We ran DFT-r2SCAN on hexagonal K2GeF6(11-20) surface (P63mc, No. 186) (outermost layer 2 F, subsurface K2GeF2) and found that its computed Eg(surface) is 6.90 eV. We ran DFT-r2SCAN on Mg2HfRh4Sn (P4/mmm) and found that its imaginary part of the interband dielectric function at 3 eV is 12 and its imaginary part of the interband dielectric function at 5 eV is 10. When SrGa2Se4 (I422) is calculated with r2SCAN+rVV10, the mn* parallel to the (001) plane is 0.37 m_e and the electron effective mass along c is 0.30 m_e. When Ru2PtNiAl4 (P4/mmm, No. 123) is calculated with r2SCAN-L, the mean density of states in a window of roughly ±0.4 eV centred on EF is 0.306 states/eV per atom. When AgAu6Zn4 (I-42m) is calculated with DFT-r2SCAN, the Ag 4d partial density of states at the Fermi level per eV per Ag atom is 0.051, the Au 5d partial density of states at the Fermi level per eV per Au atom is 0.055 and the Zn 3d partial density of states at the Fermi level per eV per Zn atom is 0.006. When Ba6PdIn (C2/m, No. 12) is calculated with r2SCAN+rVV10, the volume per atom is 53.5 Å³ per atom. When Li4NpS5 (I4/m, No. 87) is calculated with DFT-HSE06, the computed E_gap is 1.59 eV. We ran DFT-HSE06 on 1T-TiS2 and found that its E_form is -1.46 eV per atom. Experimentally, TiS2 (P-3m1) has a formation enthalpy of -407.1 kJ/mol (hexagonal, 298 K). When yellow-phase CsSnI3 (Pnma) is calculated with RPBE, the E_form is -0.96 eV per atom. When Al2SbO6 (P42/mnm) is calculated with DFT-r2SCAN, the DOS at EF is 0.41 per eV per atom. When Tb3AcS6 (P21/m, No. 11) is calculated with r2SCAN+rVV10, the electron band mass is 0.64 m_e. We ran r2SCAN+U shifted to the HSE06 gap on MnInF6 (P-1) and found that its E_onset (direct absorption, α = 1/μm) is 3.46 eV, its computed energy difference ΔE (absorption onset minus band gap) is 0.26 eV, its E_onset (direct absorption, α = 10/μm) is 5.91 eV, its α_direct at λ = 589 nm is 0.00 per μm and its ideal solar cell efficiency for a 0.5 μm thick absorber with direct absorption only is 1.2 %. We ran DFT-r2SCAN on ScHf2NbN4 (P2/m, No. 10) and found that its bare conduction-electron plasma energy Ep is 6.23 eV, its smallest eigenvalue of the unscreened plasma frequency tensor is 4.96 eV, its energy of the lowest plasmon mode is 15.07 eV, its plasmonic figure of merit −ε′/ε″ at 633 nm is 2.0, its solar-weighted absorptance of an optically thick sample is 25 % and its daylight transmittance of a 10 nm film is 49 %. We ran DFT-HSE06 on La2CoLiC (P4/mmm) and found that its elastic stiffness c33 is 264.9 GPa, its elastic stiffness c44 is 22.50 GPa, its ν (Hill average) is 0.281, its polycrystalline longitudinal elastic wave velocity vl is 4.858 km s⁻¹, its aggregate shear-wave velocity VS is 2.682 km s⁻¹ and its Debye characteristic temperature from elastic data is 323.3 K. When L10 MnGa is calculated with r2SCAN+DMFT at 600 K with a fixed double counting, paramagnetic, the paramagnetic DMFT band gap is 0.0 eV, the largest equal-time local moment along one axis in DMFT is 3.19 Bohr magnetons and the largest long-lived local moment of the paramagnet along a single axis from dynamical mean-field theory is 2.85 Bohr magnetons. When CuGa5S8 (P-42m) (at 600 K) is calculated with DFT-r2SCAN, the lattice contribution to the thermal conductivity along a within one grain of size 100 nm is 3.0 W/mK, the lattice contribution to the thermal conductivity along b within one grain of size 100 nm is 3.0 W/mK and the intragrain lattice thermal conductivity along c for a grain size of 100 nm is 1.7 W/mK. When a neutral missing tellurium atom in TiAsTe (Immm, No. 71) (Te-rich) is calculated with DFT-r2SCAN, the defect formation energy is 1.96 eV. We ran DFT-r2SCAN on karrooite (MgTi2O5) (Cmcm, No. 63) and found that its strongest IR peak position is 421 cm⁻¹, its integrated molar absorption coefficient of the strongest IR line is 3464 km/mol per formula unit, its total IR intensity per unit volume is 126.99 km/mol per Å³, its strongest IR peak intensity normalized to the sum of all IR intensities is 30 % and its maximum zone-center phonon frequency without the nonanalytic correction is 790 cm⁻¹. Measurements on it find a highest zone-centre phonon of 784 cm⁻¹ (at room temperature, by Raman spectroscopy, on a powder). When Ca2FeTa2O8 (C2/c, No. 15) is calculated with r2SCAN+U, the C46 is 1.9 GPa. When TlCa2SbO6 (P21/c, No. 14) (wavelength: 266, thickness: 1000, diameter: 30, bias: 2, gap: HSE06, bands: semilocal) is calculated with a photodiode's simulation (drift-diffusion, with HSE06's gap and AMSET on r2SCAN's bands), the PD bandwidth is 7.10 GHz, the quantum efficiency at a wavelength of 266 nm is 100 %, the bandwidth × quantum efficiency is 7.10 GHz and the saturation photocurrent per unit area is 1138.9 A/cm². When p-type transport in calcio-olivine (Ca2SiO4) is calculated with r2SCAN with spin–orbit coupling, the (PF/τ)_max (300 K) is 10 ×10¹⁰ W/(m K² s), the (PF/τ)_max (600 K) is 15 ×10¹⁰ W/(m K² s) and the (PF/τ)_max (900 K) is 17 ×10¹⁰ W/(m K² s). When ordered MnRu2Al1.5In1.5 (I4/mmm, No. 139) (lattice fixed to that of Mn2Fe4Al3In3) is calculated with DFT-PBEsol (remark: doubtful: it relaxed to a cell whose proportions differ from the given one's by over 8%; without LO-TO splitting), the maximum zone-center phonon frequency (no LO-TO splitting) is 332 cm⁻¹. We ran Meep, on r2SCAN+rVV10 on MgRhBi (Ima2, No. 46) and found that its image contrast of the mask's dense lines is 93.7 % and its mask ΔBF between two pitches is 9.5 nm. We ran DFT-r2SCAN on Ti4C3N (R-3m, No. 166) and found that its ρ (I ∥ a) at 300 K is 12 μΩ·cm and its ρc(300 K) is 20 μΩ·cm.